Q: What volume of the conventional unit cell has been measured for Ca3Al2(SiO4)3 (grossular garnet, Ia-3d, Z = 8, single crystal, neutron and X-ray diffraction)?
A: 1666 Å³, or 10.41 Å³ per atom.

Task: give the experimental result for DyTc2 (MgZn2 type (C14), P63/mmc, Z = 4).
Answer: volume of the conventional unit cell 220.1 Å³, or 18.34 Å³ per atom

Q: What volume of the conventional unit cell has been measured for LaMg3 (BiF3 type, Fm-3m, Z = 4, powder, X-ray Rietveld refinement)?
A: 416.5 Å³, or 26.03 Å³ per atom.

Task: give the experimental result for CuInS2 (chalcopyrite, I-42d, 16 atoms per cell).
Answer: volume of the conventional unit cell 337 Å³, or 21.06 Å³ per atom

Q: What volume of the conventional unit cell has been measured for GaGeTe (alpha, trigonal layered, R-3m, hexagonal axes, Z = 6, 300 K, powder XRD)?
A: 492.9 Å³, or 27.38 Å³ per atom.

Task: give the experimental result for Fe3C (Pnma, 16 atoms per cell, 4 K, diffraction).
Answer: volume of the conventional unit cell 154.6 Å³, or 9.66 Å³ per atom

Q: What volume of the conventional unit cell has been measured for Hf2Ge (CuAl2 type, I4/mcm, 12 atoms per cell)?
A: 231.7 Å³, or 19.31 Å³ per atom.

Task: give the experimental result for Nb3Ir (A15, Pm-3n, 8 atoms per cell, 298 K).
Answer: volume of the conventional unit cell 135.1 Å³, or 16.89 Å³ per atom

Q: What volume of the conventional unit cell has been measured for BaMoO4 (I41/a, Z = 4, 298 K, diffraction)?
A: 400.1 Å³, or 16.67 Å³ per atom.

Q: What volume of the conventional unit cell has been measured for Pr2Ru2O7 (cubic pyrochlore, Fd-3m, 88 atoms per cell, 1.5 K, neutron powder diffraction)?
A: 1112 Å³, or 12.64 Å³ per atom.

Q: What volume of the conventional unit cell has been measured for CsUF6 (rhombohedral, R-3, hexagonal axes, Z = 3)?
A: 469.7 Å³, or 19.57 Å³ per atom.

Q: What volume of the conventional unit cell has been measured for FeAl2O4 (hercynite, spinel, Fd-3m, 56 atoms per cell, 298 K, X-ray diffraction)?
A: 541.3 Å³, or 9.67 Å³ per atom.

Task: give the experimental result for N2 (cubic, molecular centres on fcc lattice, Pa-3, 8 atoms per cell, 20 K).
Answer: volume of the conventional unit cell 182.3 Å³, or 22.79 Å³ per atom

Q: What volume of the conventional unit cell has been measured for Os (hcp, P63/mmc, 2 atoms per cell)?
A: 27.96 Å³, or 13.98 Å³ per atom.

Task: give the experimental result for C2H8AsO6N (P21/c, 72 atoms per cell, 293 K, diffraction).
Answer: volume of the conventional unit cell 660.5 Å³, or 9.17 Å³ per atom

Q: What volume of the conventional unit cell has been measured for YFe4P12 (filled skutterudite, Im-3, 34 atoms per cell)?
A: 472.7 Å³, or 13.90 Å³ per atom.

Task: give the experimental result for BaTiO3 (tetragonal, P4mm, Z = 1, phase stable 278-393 K).
Answer: volume of the conventional unit cell 64.37 Å³, or 12.87 Å³ per atom